Simulation summary

MgScPtRh in F-43m by DFT (PBEsol) => atomic volume 15.8 A^3/atom
CsRbAuAs in Ama2 by r2SCAN+rVV10 => energy above the ground-state hull 7 meV/atom, cohesive energy of the solid 2.72 eV atom⁻¹, ρ 6.03 g/cm³, formation energy E_f calculated with spin–orbit coupling (SOC) -0.592 eV atom⁻¹
δ-BiB₃O₆, Bi vacancy (V_Bi) by r2SCAN with HSE06 band edges (remark: further charges may be stable) => ZPL of the conduction-band-to-defect transition (initial charge state -2) 3.34 eV, reorganization energy for electron capture by the q = -2 defect 1.50 eV, mean phonon energy E_ph for capture of an electron by the -2 charge state 78 meV, lower limit of the Huang-Rhys parameter for electron capture at q = -2 19.1, classical activation energy for non-radiative electron capture by a centre of charge -2 0.56 eV, luminescence band maximum for radiative capture of an electron by the defect with charge -2 1.84 eV
LaHfAs₂ in R-3m by r2SCAN meta-GGA => shortest Hf–As bond length 2.76 Å, shortest La–As bond length 3.02 Å
C15 LaRu₂ in Fd-3m by r2SCAN+D4 => atomic volume 18.7 A^3/atom [experiment: volume 19.05 Å³/atom (diffraction)]
Ba₃SnP₃ in P2₁/c by r2SCAN + SOC (remark: The undoped crystal's own electrons and holes change the coefficient by 10 μV/K or more up to 10¹⁸ per cm³ at 900 K, and the second set's often at heavier doping and lower temperature too. Those values hang on the gap, and on giving electrons and holes the same relaxation time. r2SCAN usually makes a gap too narrow. HSE06 gives these bands a gap of 1.37 eV) => intrinsic Seebeck coefficient at 600 K with DOS scattering 443 μV/K, intrinsic Seebeck coefficient at 900 K with DOS scattering 346 μV/K
Y4Rh3In in P4/mmm by r2SCAN meta-GGA => ρλ along the worst axis 12.5 ×10⁻¹⁶ Ω m²
columbite-type NiV₂O₆ by r2SCAN+U => atomic volume 9.8 A^3/atom [experiment: NiV2O6 (P-1): volume 10.88 Å³/atom (diffraction)]
Sc₃HfSi₈ in Pmm2 by r2SCAN meta-GGA => imaginary dielectric function ε_2 (interband only) at 3 eV 17, imaginary dielectric function ε_2 (interband only) at 5 eV 12
Li2Tl3NpF9 in P-3m1 by r2SCAN meta-GGA => Np magnetic moment 2.57 μ_B
VSi₂ in Cmcm by r2SCAN-L => density of electronic states g(E) within roughly 0.2 eV on either side of the Fermi level 0.502 states/eV per atom
La2ZnZrO6 in R-3 by r2SCAN shifted to the HSE06 gap => ordinary refractive index at 589 nm 2.12, refractive index along the c axis at 589 nm 2.03
NbPt2Al in P4/mmm by r2SCAN+rVV10 => atomic volume 15.1 A^3/atom
FeCo₄Mn in P6/mmm by rVV10 (remark: without LO-TO splitting) => top zone-centre optical mode 317 cm⁻¹
CaAlH₅ in P2₁/c by r2SCAN meta-GGA => bulk/shear modulus ratio 1.65, longitudinal sound velocity v_L 7.03 km/s, transverse elastic wave velocity v_t 4.07 km/s, average sound velocity 4.51 km/s, Debye temperature (Θ_D) 626 K, minimum phonon thermal conductivity 1.8 W/(m K)
CaMgMnO₄F in C2/c by r2SCAN+U => electron band mass 3.10 m_e
monoclinic ZnWO₄, Sn substituting for W (Sn_W), 1 in 4 by BEEF-vdW => net spin magnetic moment per cell 2 μ_B, largest atomic spin magnetic moment 0.592 μ_B
Sr₂Zn₂Al in Immm by DFT (PBEsol) => polycrystalline longitudinal sound velocity 3.915 km/s, transverse elastic wave velocity in the polycrystal 2.278 km/s, Θ_D (elastic) 255.8 K
Sr₂Ca₂Bi₂O in I4/mmm by DD-r2SCANH with spin-orbit coupling => computed E_g 1.10 eV
V₄SiN₃ in Cmcm by r2SCAN meta-GGA => spin polarization of the current (negative for minority spin) 0.00 %, min. plasma freq. over all directions 1.68 eV, largest principal value of the plasma frequency tensor 2.31 eV, ρλ product 22.1 10⁻¹⁶ Ω m², ρλ along the best axis 17.3 10⁻¹⁶ Ω m², ρλ figure of merit along the least favorable axis 31.1 10⁻¹⁶ Ω m²
Sr₂Pd₃ZnGe₄ in P-4m2 by r2SCAN meta-GGA => C_abs/V of a small sphere in water (400–700 nm) 31 μm²/μm³, C_abs/V of a small sphere in water (700–1350 nm) 5.3 μm²/μm³
Ba₃Sb₂O₈ in R-3m, +2.4% biaxial strain in the (0001) plane by HSE06+BSE => binding energy E_b of the lowest-energy direct exciton 0.737 eV, E_opt (first bright exciton) 4.099 eV, BSE refractive index at 589 nm 1.955
zircon-type ZrSiO₄, oxygen–silicon divacancy (V_O–V_Si) by r2SCAN meta-GGA (remark: the host may rearrange around v_O–v_Si(+1); v_O–v_Si can rearrange into a lower defect) => (+/2-) level relative to the valence band maximum 1.56 eV
CS2 in P42/mnm by optPBE-vdW => atomic volume 28.3 A^3/atom
SrMoNiP2 in I-4m2, (100) surface, 3.9 Å film by PBEsol+SOC => density of electronic states g(E) within roughly 0.2 eV on either side of the Fermi level 0.497 states/eV per atom, maximum absolute site-resolved orbital moment m_orb 0.016 μ_B
Bi₂RhS₄Cl in C2/m by r2SCAN+rVV10 => bismuth 6s occupation number per atom 1.9, band center ε_6s − E_VBM of occupied Bi states -10.23 eV, bismuth 6p occupation number per atom 2.2, rhodium 4d occupation number per atom 7.8, band center ε_4d − E_VBM of occupied Rh states -2.54 eV, sulfur 3p occupation number per atom 4.5
Nb₃Be₂ in P4/mbm by r2SCAN meta-GGA => electron count per formula unit in the interstitial region 0.74
BaGeF in R-3m by r2SCAN meta-GGA => solar absorptance of an opaque sample 67 %, luminous transmittance of a 10 nm thick film 43 %, hyperbolic spectral bandwidth Δ(ħω) 0.00 eV, mean imaginary dielectric constant ε₂ due to interband transitions at wavelengths of 800 to 2500 nm 2.7
Cd₅ZnS₆ in P31m, N substituting for S (N_S) (site 1 of 3), 1 in 18 by SevenNet-0 (machine-learned potential) => substitutional energy 3.13 eV
Ni₂Pd₈Cu in C2/m by r2SCAN meta-GGA => abs(C_Q) for Cu 0.692 MHz, highest-frequency Cu NQR line 0.371 MHz
Cd(C₅H₃O₂N₂)(N₃) in P2₁/c by r2SCAN+D4 => lowest optical phonon frequency ω_opt(Γ) 30 cm⁻¹, highest zone-centre phonon wavenumber with the longitudinal-optical (LO) correction 3205 cm⁻¹, static dielectric constant perpendicular to the layers 4.47
HoAu₃Al₇ in R-3c by r2SCAN meta-GGA => imaginary dielectric function ε_2 (interband only) at 3 eV 22, imaginary dielectric function ε_2 (interband only) at 5 eV 7.0